Computed values

| Crystal | Symmetry | System | Method | Remark | Result | experimental value |
|---|---|---|---|---|---|---|
| WMo3Se3Te5 | P3m1 | -1.5% biaxial strain in the (0001) plane | rev-vdW-DF2 | - | calculated lowest direct bandgap 0.965 eV | - |
| CsRb2InBr3Cl | Pm | +0.8% biaxial strain in the (001) plane | HSE06 | - | calculated lowest direct bandgap 4.212 eV | - |
| Ca2CdO3 | Immm | (001) surface, 5.0 Å film | HSE06 | - | calculated lowest direct bandgap 1.747 eV | - |
| MgPd4O8 | R-3m, no. 166 | - | HSE03+SOC | doubtful | calculated lowest direct bandgap 1.041 eV | - |
| CsY2H7 | Cmmm, no. 65 | - | TPSSh | - | calculated lowest direct bandgap 3.409 eV | - |
| CdHg3S4 | R3m | - | PBE0 | - | calculated lowest direct bandgap 1.252 eV | - |
| Kr | Im-3m, no. 229 | - | HSE06+D3 | - | calculated lowest direct bandgap 8.637 eV | Kr (solid, Fm-3m): band gap = 11.61 eV |
| Cu2ZnTiS4 | I-42m, no. 121 | - | AM05 | - | calculated lowest direct bandgap 0.855 eV | - |
| Sr3Pb2O7 | I4/mmm, no. 139 | - | r²SCAN | - | calculated lowest direct bandgap 1.198 eV | - |
| Mg2Cd3ZnO6 | C2, no. 5 | - | DD-RSH-CAM | - | calculated lowest direct bandgap 4.045 eV | - |
| rock-salt ZnO | Fm-3m, no. 225 | [111] axis strained uniaxially by -1% | PBEsol+D3(BJ) | - | calculated lowest direct bandgap 2.439 eV | unstrained ZnO (P63mc): band gap = 3.4 eV |
| C11H8BrN3O | P-1, no. 2 | - | RS-DDH | - | calculated lowest direct bandgap 4.578 eV | - |
| Ga2Al3As5 | R3m | at 4 GPa | HSE06 | - | calculated lowest direct bandgap 2.315 eV | - |
| MgBi2ZrO6 | R-3, no. 148 | - | DD-RSH-CAM | - | calculated lowest direct bandgap 4.538 eV | - |
| Ga2O3 | Pnma, no. 62 | - | HSE06 | - | calculated lowest direct bandgap 3.540 eV | Ga2O3 (β, C2/m): smallest direct gap = 4.9 eV (ARPES) |
| In2Te3 | P2_1/m, no. 11 | - | HSE06 | - | calculated lowest direct bandgap 0.889 eV | In2Te3 (F-43m): smallest direct gap = 1.14 eV (298 K) |
| NbOsP | F-43m, no. 216 | - | HSE06 | - | calculated lowest direct bandgap 2.274 eV; directional harmonic mean hole mass ⟨1/m_h*⟩⁻¹ 0.466 mₑ; G_VRH 88.46 GPa; polycrystalline Young's modulus (Hill) 236.3 GPa; elastic stiffness constant C11 330.3 GPa; elastic stiffness constant C12 194.2 GPa | - |
| Mg4S2I3Br | Cm, no. 8 | - | EV93 | - | calculated lowest direct bandgap 2.839 eV | - |
| H3PO4 | Cm, no. 8 | - | r²SCANh | - | calculated lowest direct bandgap 7.972 eV | - |
| SiO2 | P2_1/c, no. 14 | - | HSE06 | - | calculated lowest direct bandgap 7.503 eV | SiO2 (P42/mnm): optical gap = 8.75 eV (single crystal, 290 K, optical absorption threshold) |
| Ba2ZnSeO6 | Fm-3m, no. 225 | - | HSE06 | - | calculated lowest direct bandgap 1.417 eV | - |
| KH2PO3Se | Cm, no. 8 | - | HSE06@PBE | - | calculated lowest direct bandgap 5.201 eV | - |
| HfMo2S8 | P-3m1, no. 164 | - | HSE06+D3 | - | calculated lowest direct bandgap 1.291 eV; directional harmonic mean hole mass ⟨1/m_h*⟩⁻¹ 0.775 mₑ | - |
| In2Ga2S3Se | R3m, no. 160 | (0001) biaxial strain, ε = +1% | HSE06+D3(BJ) | - | calculated lowest direct bandgap 1.495 eV; energy difference ΔE with respect to the unstrained lattice 1.702 meV per atom; average in-plane normal stress (+ tensile, − compressive) 1.122 GPa | - |
| Rb2HfCl4Br2 | I4/mmm, no. 139 | - | r²SCAN+rVV10+SOC | - | calculated lowest direct bandgap 3.844 eV | - |
| CsYHgBr6 | P312, no. 149 | 1 GPa | GW (G0W0@r²SCAN) | - | calculated lowest direct bandgap 4.112 eV | - |
| IrAsTe | P213 | (001) surface, 12.3 Å film | HSE06 | - | calculated lowest direct bandgap 0.898 eV | - |
| Ag2CdZn3Ga2S8 | P1, no. 1 | [010] axis strained uniaxially by -1.5% | PBEsol | - | calculated lowest direct bandgap 1.398 eV | - |
| As2O3 | P31c, no. 159 | 10 GPa | HISS | - | calculated lowest direct bandgap 4.034 eV | As2O3 (monoclinic, P21/c) at ambient pressure: band gap = 4.0 eV |
| wurtzite AlAs | P6_3mc, no. 186 | - | HSE06 | - | calculated lowest direct bandgap 2.557 eV | AlAs (phase not stated): smallest direct gap = 3.13 eV (4 K) |
| Ga4Al3PAs6 | R3m, no. 160 | [0001] axis strained uniaxially by +1.5% | MVS | - | calculated lowest direct bandgap 2.346 eV | - |
| Na3In3SeS5 | P31m, no. 157 | 1 GPa | GW (G0W0@HSE06) | - | calculated lowest direct bandgap 3.428 eV | - |